sodium nickel indium fluoride (Na<sub>2</sub>NiInF<sub>7</sub>) (space group Imma) was studied in DFT-r2SCAN, where its density equals 4.01 g/cm³, its energy above competing phases equals 14 meV/atom and its cohesive energy equals 4.14 eV/atom. Within DFT-r2SCAN, wurtz-kesterite SnCoLi<sub>2</sub>S<sub>4</sub> is found to have a density of 3.13 g/cm³, an energy above competing phases of -3 meV/atom and a cohesive energy of 3.79 eV/atom. In experiments on it, the density is 3.139 g/cm³ (monoclinic, calculated from X-ray cell). tantalum oxide (Ta<sub>2</sub>O<sub>5</sub>) (space group P-1) was studied in DFT-r2SCAN, where its density equals 7.59 g/cm³ and its cohesive energy equals 7.30 eV/atom. As measured, Ta2O5 (phase not stated) has a density of 8.2 g/cm³ (printed as specific gravity). As measured, Ta2O5 (rhombic) has a cohesive energy of 7.1745 eV per atom (0 K). cubic Ag<sub>3</sub>PO<sub>4</sub> was studied in r2SCAN+rVV10, where its density equals 6.49 g/cm³ and its cohesive energy equals 4.30 eV/atom. As measured, it has a density of 6.37 g/cm³ (cubic, 298 K). Within DFT-r2SCAN, yttrium zirconium carbide (YZr<sub>2</sub>C<sub>2</sub>) (space group R3m) is found to have a density of 5.69 g/cm³ and a cohesive energy of 6.83 eV/atom. Li2TiCl6 (space group P-31m) was studied in DFT-r2SCAN, where its density equals 2.48 g/cm³, its energy above competing phases equals 53 meV/atom and its cohesive energy equals 3.63 eV/atom. Cs<sub>5</sub>AuBi<sub>2</sub> intermetallic (space group R-3m) was studied in r2SCAN+rVV10, where its density equals 5.77 g/cm³, its energy above competing phases equals -20 meV/atom and its cohesive energy equals 2.16 eV/atom. VNaTeO<sub>6</sub> (space group Ima2) was studied in DFT-r2SCAN, where its density equals 3.95 g/cm³, its energy above competing phases equals 36 meV/atom and its cohesive energy equals 4.56 eV/atom. zirconium ruthenium antimonide (Zr<sub>5</sub>RuSb<sub>2</sub>) (space group I4/mcm) was studied in r2SCAN+rVV10, where its density equals 7.74 g/cm³, its energy above competing phases equals 78 meV/atom, its cohesive energy equals 5.95 eV/atom and its states at Fermi level equals 0.96 per eV per atom. Within DFT-r2SCAN, MgCu2-type Rh<sub>2</sub>Ba is found to have a density of 9.391 g/cm³, a mean distance to the nearest neighbour of 2.938 Å, a lattice constant a of 7.859 Å and a mean distance from the Ba site to its 16 nearest neighbours of 3.294 Å. Experiment gives Rh2Ba (Fd-3m) a = 7.872 Å (powder). rubidium gadolinium titanium oxide (Rb<sub>2</sub>Gd<sub>2</sub>Ti<sub>3</sub>O<sub>10</sub>) (space group I4/mmm) was studied in DFT-PBE, where its density equals 5.63 g/cm³, its energy above competing phases equals 89 meV/atom and its cohesive energy equals 6.21 eV/atom. Within r2SCAN+rVV10, sodium calcium lanthanum antimonide (NaCa<sub>3</sub>LaSb<sub>4</sub>) (space group P2<sub>1</sub>) (spin polarization neglected) is found to have a density of 4.74 g/cm³ and a cohesive energy of 3.71 eV/atom. NiFe3O6 (space group R3) was studied in r2SCAN+U, where its density equals 5.37 g/cm³ and its states at Fermi level equals 0.271 per eV per atom. Li2VO(P2O7) (space group P21/c) was studied in r2SCAN+U, where its density equals 2.97 g/cm³ and its energy above competing phases equals 33 meV/atom. NaO3 (space group Imm2) was studied in r2SCAN+rVV10, where its density equals 2.33 g/cm³, its energy above competing phases equals 29 meV/atom and its cohesive energy equals 3.08 eV/atom. Within DFT-PBE, scandium gallium nitride (Sc<sub>3</sub>GaN) (space group Pm-3m) is found to have a density of 4.30 g/cm³, an energy above competing phases of -104 meV/atom, a cohesive energy of 5.21 eV/atom and a states at Fermi level of 0.45 per eV per atom. Within r2SCAN+D4, (C<sub>2</sub>H<sub>8</sub>N)<sub>2</sub>(Br<sub>2</sub>)Br<sub>2</sub> (space group C2/m) is found to have a density of 2.19 g/cm³ and an energy above competing phases of 80 meV/atom. CdMoO₆Sr₂ (space group C2/m) was studied in DFT-r2SCAN, where its density equals 5.85 g/cm³, its energy above competing phases equals 16 meV/atom and its cohesive energy equals 5.24 eV/atom. Within DFT-PBE, inverse spinel In<sub>2</sub>MgS<sub>4</sub> (space group Imma) is found to have a density of 4.17 g/cm³, an energy above competing phases of 93 meV/atom and a cohesive energy of 3.36 eV/atom. In experiments on In2MgS4 (spinel, Fd-3m), the density is 4.132 g/cm³ (X-ray density). Within DFT-r2SCAN, lithium calcium fluoride (Li<sub>2</sub>CaF<sub>4</sub>) (space group I4/mmm) is found to have a density of 2.96 g/cm³, an energy above competing phases of 28 meV/atom and a cohesive energy of 4.85 eV/atom. Eu<sub>2</sub>SiO<sub>4</sub> (space group C2/m) was studied in DFT-r2SCAN, where its density equals 6.78 g/cm³ and its cohesive energy equals 6.13 eV/atom. In the lab, Eu2SiO4 (monoclinic, P21/c) shows a density of 6.67 g/cm³ (single crystal, 293 K). Within DFT-r2SCAN, Tl2Cu6Te7 (space group Immm) is found to have a density of 7.27 g/cm³, an energy above competing phases of 43 meV/atom, a cohesive energy of 3.00 eV/atom and a states at Fermi level of 0.32 per eV per atom. Within r2SCAN+rVV10, lithium beryllium fluoride (Li<sub>2</sub>BeF<sub>4</sub>) (space group Cmcm) is found to have a density of 2.63 g/cm³, an energy above competing phases of 17 meV/atom and a cohesive energy of 4.87 eV/atom. Cs<sub>2</sub>NaGaBi<sub>2</sub> intermetallic (space group Ibam) was studied in DFT-PBE, where its density equals 5.20 g/cm³, its energy above competing phases equals -39 meV/atom and its cohesive energy equals 2.09 eV/atom.